Computed values

r2SCAN run on RbGa11O17 (P63/mmc) finished: volume = 12 Å³/atom
PBEsol run on LiGaS2 (P21), +3.6% uniaxial strain along [100] finished: energy relative to the unstrained cell = 3.924 meV/atom, uniaxial stress, positive in tension = 1.844 GPa
PBE run on YCo2B6 (Cmmm) finished: volume = 9 Å³/atom
r2SCAN run on BN: monolayer hexagonal BN with 1 O added, and 2 B and 1 N removed, structure c94c93 finished: energy from the start = -1.78 eV
r2SCAN run on CdPb (P4/mmm) finished: volume = 27 Å³/atom
r2SCAN+rVV10 run on CsCuCdTe2 (Cmme) finished: volume = 34 Å³/atom
r2SCAN+U run on FeTi2VO7 (P-1) finished: magnetic moment = 0.3 μB/atom
HSE06@PBE run on InS (P63/mmc), sheet, 1 layer finished: theoretical smallest direct gap = 2.736 eV [measured: bulk InS (orthorhombic, Pnnm): smallest direct gap = 2.58 eV (single crystal, 10 K, optical absorption)]
LDA run on ordered Ta0.5Nb0.5C (P4/mmm) finished: bulk modulus = 347 GPa
r2SCAN run on LaNi3CuZn (P-6m2) finished: density = 8.28 g/cm³, cohesive energy = 4.15 eV/atom, states at Fermi level = 0.48 per eV per atom
r2SCAN+rVV10 run on In3Ta3O6(BO3)2 (P-62m) finished: density = 6.89 g/cm³, energy above competing phases = 137 meV/atom, cohesive energy = 6.45 eV/atom
HSE06 with spin-orbit coupling run on ZnIn2I4 (P21) finished: excess of the least direct gap over the band gap by HSE06 with spin-orbit coupling = 0.01 eV, narrowing of HSE06's band gap by spin-orbit coupling = 0.08 eV
a Pourbaix diagram (r2SCAN, with tabulated energies of ions and oxides) run on SrAl2GeO6 (P-1), pH: 7 finished: driving force to decompose in water at pH 7 and 1.23 V = 0.13 eV per atom, share of its atoms other than O and H that dissolve or leave as gas at pH 7 and 1.23 V = 25 %, volume of the solids with oxygen that it turns into at pH 7 and 1.23 V, over its own = 0.8
r2SCAN run on AgScS2 (C2) finished: formation energy = -1.4 eV/atom
r2SCAN run on Mg3CuAl3Si2 (P-6) finished: density = 2.96 g/cm³, energy above competing phases = 118 meV/atom, cohesive energy = 3.29 eV/atom, states at Fermi level = 0.25 per eV per atom
r2SCAN run on Li3Co5O8 (R-3m) finished: volume = 8 Å³/atom